At the PET-OMat, on slabs that it relaxed and DFT didn't level, GdPtP (P-6m2) (face: (0 0 1)) shows a mean surface energy of the equilibrium shape, from slabs that a learned potential alone relaxed of 0.98 J/m², a share of the equilibrium shape on its main form of face, from slabs that a learned potential alone relaxed of 96 %, a flatness of the equilibrium shape, from slabs that a learned potential alone relaxed of 1.19, an elongation of the equilibrium shape, from slabs that a learned potential alone relaxed of 1, a sphericity of the equilibrium shape, from slabs that a learned potential alone relaxed of 0.89 and a share of the equilibrium shape on {001}, from slabs that a learned potential alone relaxed of 2 %. At the DFT-r2SCAN level, KCu2F7 (Immm) shows a formation energy of -1.98 eV/atom. According to DFT-r2SCAN, Ag3O (P-3m1) has a density of 9.44 g/cm³, an energy above competing phases of 126 meV/atom, a cohesive energy of 2.86 eV/atom and a states at Fermi level of 0.52 per eV per atom. According to DFT-r2SCAN, zinc blende cobalt mononitride has a magnetic moment of 0.00 μB/atom. According to DFT-PBEsol, Ba4Mo8N17 (P312) has a density of 5.50 g/cm³ and a states at Fermi level of 0.22 per eV per atom. According to MACE-MPA-0 (machine-learned potential), CuRu3 (P-6m2) has a shear modulus (Hill average) of 123.3 GPa, a Young's modulus (Hill average) of 318.6 GPa, an elastic constant C11 of 465.1 GPa, an elastic constant C12 of 168.2 GPa, an elastic constant C13 of 156.5 GPa and an elastic constant C33 of 410.6 GPa. According to DFT-r2SCAN, Bi2Ta3S6 (P-62m) has a volume of 22.7 Å³/atom. At the r2SCANh level, Sr3GaP3 (Cmce) shows a volume of 26.7 Å³/atom. Experiment gives it a volume of 26.57 Å³/atom (200 K, diffraction). According to DFT-r2SCAN, Y5In3 (P63/mcm) (wavelength: 633, thickness: 10) has a least plasma energy over polarisations of 1.60 eV, a reflectance at 633 nm of 58 %, a plasmonic quality −ε1/ε2 at 633 nm of 0.26, a lightness L* of 77, a redness a* of 4 and a yellowness b* of 12. At the r2SCAN (Freysoldt) level, a vacancy on a four-coordinated site in the polar phase of HfO2 for Δμ(O) = −1.5 eV shows a relaxation energy of the first electron of 1.16 eV, a correlation energy U of 0.278 eV and a binding energy of 0.000 eV. At the DFT-r2SCAN level, V3Zn2Ga2Al5 (P4/mmm) shows a volume of 14.2 Å³/atom. According to DFT-PBEsol, hexagonal close-packed titanium (at 9 GPa) has a density of states within about 0.2 eV of the Fermi level of 0.999 states/eV per atom, a mean Fermi velocity of 2.678 10⁵ m/s, a Drude plasma energy (mean over directions) of 4.167 eV, a Drude plasma energy (in the basal plane) of 4.111 eV, a Drude plasma energy (along c) of 4.277 eV and a resistivity times mean free path, ρλ (mean over directions) of 10.81 10⁻¹⁶ Ω m². Experiment gives Ti (P63/mmc) at ambient pressure a plasma energy of 2.52 eV (Drude fit by eye to infrared optical constants).